trigonal KGaGeO$_4$ (space group P31c); r²SCAN shifted to the HSE06 gap; static refractive index n(0) 1.62; ion-clamped dielectric constant 2.62; real part of the complex refractive index at 589 nm 1.64; double refraction at long wavelengths 0.023; birefringence Δn at 589 nm 0.025; Abbe's number 48
wurtzite beryllium monoxide (space group P6$_3$mc); r²SCAN shifted to the HSE06 gap; static refractive index n(0) 1.68; ion-clamped dielectric constant 2.81; real part of the complex refractive index at 589 nm 1.69; double refraction at long wavelengths 0.013; birefringence Δn at 589 nm 0.014; Abbe's number 110; vs observed: refractive index = 1.72 (hexagonal, at 589 nm), electronic permittivity = 2.9 (from n squared), size of the birefringence = 0.015 (bromellite, at 589 nm)
Mg30CdZnO32 (space group P4/mmm); r²SCAN shifted to the HSE06 gap; static refractive index n(0) 1.71; ion-clamped dielectric constant 2.92; real part of the complex refractive index at 589 nm 1.73; double refraction at long wavelengths 0.004; birefringence Δn at 589 nm 0.004; Abbe's number 62
CaMnSn2Br8 (space group P2/m); r²SCAN+U+rVV10 shifted to the HSE06 gap; static refractive index n(0) 2.14; ion-clamped dielectric constant 4.60; real part of the complex refractive index at 589 nm 2.26; double refraction at long wavelengths 0.007; birefringence Δn at 589 nm 0.028; Abbe's number 12
trigonal Cs$_3$AgCo$_2$Cl$_8$ (space group P-3m1); r²SCAN+U+rVV10 shifted to the HSE06 gap; static refractive index n(0) 1.71; ion-clamped dielectric constant 2.92; real part of the complex refractive index at 589 nm 1.74; double refraction at long wavelengths 0.032; birefringence Δn at 589 nm 0.034; Abbe's number 35
monoclinic Na$_3$WF$_8$ (space group C2/c); r²SCAN+U shifted to the HSE06 gap; static refractive index n(0) 1.52; ion-clamped dielectric constant 2.32; real part of the complex refractive index at 589 nm 1.54; double refraction at long wavelengths 0.025; birefringence Δn at 589 nm 0.027; Abbe's number 55
tetragonal Rb$_2$CoNpO$_6$ (space group I4/mmm); r²SCAN+U shifted to the HSE06 gap; static refractive index n(0) 2.26; ion-clamped dielectric constant 5.13; real part of the complex refractive index at 589 nm 2.50; double refraction at long wavelengths 0.455; birefringence Δn at 589 nm 0.704; energy at which direct absorption first reaches 1 per micrometre 2.76 eV
rhombohedral CdZnTeSe (space group R3m); r²SCAN+rVV10 shifted to the HSE06 gap; static refractive index n(0) 2.61; ion-clamped dielectric constant 6.79; real part of the complex refractive index at 589 nm 2.86; double refraction at long wavelengths 0.006; birefringence Δn at 589 nm 0.079; energy at which direct absorption first reaches 1 per micrometre 1.74 eV
trigonal NaRaPO$_4$ (space group P3m1); r²SCAN shifted to the HSE06 gap; static refractive index n(0) 1.67; ion-clamped dielectric constant 2.77; real part of the complex refractive index at 589 nm 1.68; double refraction at long wavelengths 0.015; birefringence Δn at 589 nm 0.016; Abbe's number 69
monoclinic Li$_3$Ca$_2$NbO$_6$ (space group C2/m); r²SCAN shifted to the HSE06 gap; static refractive index n(0) 1.89; ion-clamped dielectric constant 3.58; real part of the complex refractive index at 589 nm 1.93; double refraction at long wavelengths 0.065; birefringence Δn at 589 nm 0.069; Abbe's number 35
triclinic C$_8$H$_6$F$_3$IO$_6$S (space group P-1); r²SCAN+rVV10 shifted to the HSE06 gap; static refractive index n(0) 1.73; ion-clamped dielectric constant 2.99; real part of the complex refractive index at 589 nm 1.77; double refraction at long wavelengths 0.326; birefringence Δn at 589 nm 0.366; Abbe's number 24
Rb2AgLuI6 (space group Fm-3m); r²SCAN+rVV10 shifted to the HSE06 gap; static refractive index n(0) 2.01; ion-clamped dielectric constant 4.05; real part of the complex refractive index at 589 nm 2.10; Abbe's number 16; energy at which direct absorption first reaches 1 per micrometre 3.67 eV; calculated energy difference ΔE (absorption onset minus band gap) 0.42 eV
rhombohedral CaSc$_2$PaS$_6$ (space group R3); r²SCAN shifted to the HSE06 gap; static refractive index n(0) 2.40; ion-clamped dielectric constant 5.75; real part of the complex refractive index at 589 nm 2.97; double refraction at long wavelengths 0.004; birefringence Δn at 589 nm 0.177; energy at which direct absorption first reaches 1 per micrometre 2.12 eV
cubic BaCuP (space group P2$_1$3); r²SCAN shifted to the HSE06 gap; static refractive index n(0) 3.43; ion-clamped dielectric constant 11.7; real part of the complex refractive index at 589 nm 3.34; energy at which direct absorption first reaches 1 per micrometre 1.74 eV; calculated energy difference ΔE (absorption onset minus band gap) 0.24 eV; energy at which direct absorption first reaches 10 per micrometre 1.77 eV
VSrTeO6 (space group P-31c); r²SCAN shifted to the HSE06 gap; static refractive index n(0) 1.92; ion-clamped dielectric constant 3.67; real part of the complex refractive index at 589 nm 1.97; double refraction at long wavelengths 0.132; birefringence Δn at 589 nm 0.165; Abbe's number 21
tetragonal AgHg$_2$AlSe$_4$ (space group I-42m); r²SCAN+rVV10 shifted to the HSE06 gap; static refractive index n(0) 2.83; ion-clamped dielectric constant 8.00; real part of the complex refractive index at 589 nm 3.01; double refraction at long wavelengths 0.006; birefringence Δn at 589 nm 0.012; energy at which direct absorption first reaches 1 per micrometre 1.06 eV
orthorhombic Pb$_3$SnTe$_4$ (space group Pmn2$_1$); r²SCAN+rVV10 shifted to the HSE06 gap; static refractive index n(0) 3.82; ion-clamped dielectric constant 14.6; real part of the complex refractive index at 589 nm 4.69; double refraction at long wavelengths 1.177; birefringence Δn at 589 nm 2.339; energy at which direct absorption first reaches 1 per micrometre 1.19 eV; vs observed: Sn0.25Pb0.75Te (alloy, Fm-3m): electronic permittivity = 38 (film, 300 K, infrared reflectivity)
K2NpSbO6 (space group Fm-3m); r²SCAN shifted to the HSE06 gap; static refractive index n(0) 1.97; ion-clamped dielectric constant 3.88; real part of the complex refractive index at 589 nm 2.03; energy at which direct absorption first reaches 1 per micrometre 2.66 eV; calculated energy difference ΔE (absorption onset minus band gap) 0.56 eV; energy at which direct absorption first reaches 10 per micrometre 4.56 eV
Cs3CeEr3Se8 (space group R-3m); r²SCAN+rVV10 shifted to the HSE06 gap; static refractive index n(0) 2.28; ion-clamped dielectric constant 5.19; real part of the complex refractive index at 589 nm 2.53; double refraction at long wavelengths 0.171; birefringence Δn at 589 nm 0.355; energy at which direct absorption first reaches 1 per micrometre 2.29 eV
rhombohedral Ac$_6$WO$_{12}$ (space group R-3); r²SCAN shifted to the HSE06 gap; static refractive index n(0) 2.01; ion-clamped dielectric constant 4.04; real part of the complex refractive index at 589 nm 2.06; double refraction at long wavelengths 0.035; birefringence Δn at 589 nm 0.039; Abbe's number 31
TiBr2 (space group P63mc); r²SCAN+U+rVV10 shifted to the HSE06 gap; static refractive index n(0) 1.98; ion-clamped dielectric constant 3.92; real part of the complex refractive index at 589 nm 2.06; double refraction at long wavelengths 0.114; birefringence Δn at 589 nm 0.181; Abbe's number 11
CsCdMnCl5 (space group C2/c); r²SCAN+U+rVV10 shifted to the HSE06 gap; static refractive index n(0) 1.72; ion-clamped dielectric constant 2.95; real part of the complex refractive index at 589 nm 1.75; double refraction at long wavelengths 0.030; birefringence Δn at 589 nm 0.033; Abbe's number 36
monoclinic K$_3$TlPu$_2$Se$_6$ (space group C2/m); r²SCAN+rVV10 shifted to the HSE06 gap; static refractive index n(0) 2.98; ion-clamped dielectric constant 8.89; real part of the complex refractive index at 589 nm 2.39; double refraction at long wavelengths 0.871; birefringence Δn at 589 nm 0.405; energy at which direct absorption first reaches 1 per micrometre 0.62 eV
orthorhombic MgV$_2$O$_5$ (space group Cmcm); r²SCAN+U shifted to the HSE06 gap; static refractive index n(0) 1.90; ion-clamped dielectric constant 3.63; real part of the complex refractive index at 589 nm 1.95; double refraction at long wavelengths 0.203; birefringence Δn at 589 nm 0.212; Abbe's number 31
rhombohedral Bi$_6$AmO$_{12}$ (space group R-3); r²SCAN shifted to the HSE06 gap; static refractive index n(0) 2.67; ion-clamped dielectric constant 7.16; real part of the complex refractive index at 589 nm 2.34; double refraction at long wavelengths 0.121; birefringence Δn at 589 nm 1.022; energy at which direct absorption first reaches 1 per micrometre 1.16 eV
monoclinic C$_{10}$H$_{10}$Br$_2$O$_2$ (space group Cc); r²SCAN+rVV10 shifted to the HSE06 gap; static refractive index n(0) 1.85; ion-clamped dielectric constant 3.41; real part of the complex refractive index at 589 nm 1.94; double refraction at long wavelengths 0.537; birefringence Δn at 589 nm 0.680; energy at which direct absorption first reaches 1 per micrometre 2.72 eV
monoclinic Rb$_3$NaCe$_2$Te$_6$ (space group C2/m); r²SCAN shifted to the HSE06 gap with spin–orbit coupling; static refractive index n(0) 2.63; ion-clamped dielectric constant 6.94; real part of the complex refractive index at 589 nm 2.55; double refraction at long wavelengths 0.312; birefringence Δn at 589 nm 0.046; energy at which direct absorption first reaches 1 per micrometre 1.35 eV
triclinic Y(HSO$_4$)$_3$·H$_2$O (space group P-1); r²SCAN shifted to the HSE06 gap; static refractive index n(0) 1.57; ion-clamped dielectric constant 2.46; real part of the complex refractive index at 589 nm 1.58; double refraction at long wavelengths 0.041; birefringence Δn at 589 nm 0.042; Abbe's number 80
monoclinic C$_8$H$_{16}$HgN$_6$S$_2$ (space group C2/c); r²SCAN+rVV10 shifted to the HSE06 gap; static refractive index n(0) 1.73; ion-clamped dielectric constant 2.99; real part of the complex refractive index at 589 nm 1.77; double refraction at long wavelengths 0.182; birefringence Δn at 589 nm 0.191; Abbe's number 28
C9H14ClNO4 (space group P-1); r²SCAN+rVV10 shifted to the HSE06 gap; static refractive index n(0) 1.69; ion-clamped dielectric constant 2.84; real part of the complex refractive index at 589 nm 1.72; double refraction at long wavelengths 0.201; birefringence Δn at 589 nm 0.226; Abbe's number 33
Y2BiGaS6 (space group P21/m); r²SCAN shifted to the HSE06 gap with spin–orbit coupling; static refractive index n(0) 2.55; ion-clamped dielectric constant 6.48; real part of the complex refractive index at 589 nm 2.79; double refraction at long wavelengths 0.141; birefringence Δn at 589 nm 0.205; energy at which direct absorption first reaches 1 per micrometre 2.35 eV
DyNd2Na3Te6 (space group C2/m); r²SCAN+rVV10 shifted to the HSE06 gap; static refractive index n(0) 2.64; ion-clamped dielectric constant 6.98; real part of the complex refractive index at 589 nm 3.02; double refraction at long wavelengths 0.176; birefringence Δn at 589 nm 0.331; energy at which direct absorption first reaches 1 per micrometre 2.71 eV